First-principles data

r2SCAN meta-GGA run on Ca3NSb [P63/mmc, hexagonal] finished: average volume per atom = 24.1 Å^3/atom; vs measured: Ca3NSb (Pm-3m): volume 22.87 Å³/atom (diffraction)